Calculated properties

formula; symmetry; measured; method; bulk modulus B0 [GPa]
Fr2KBiF6; #225; -; r²SCAN; 32
Hf3TiRh4As4; #215; -; GGA-PBEsol; 168
CsRbZnS; F-43m; -; GGA-PBEsol; 18
UHfN2; #141; -; r²SCAN; 230
SrAgNiZn; #160; -; MACE-MPA-0 (machine-learned potential); 45
CrSnF4; #15; -; r2SCAN+U; 32
chalcopyrite zinc silicon phosphide; #122; bulk modulus 97.5 GPa (powder); rVV10; 83
Sc8GeSe4S3; R-3m; -; r²SCAN; 91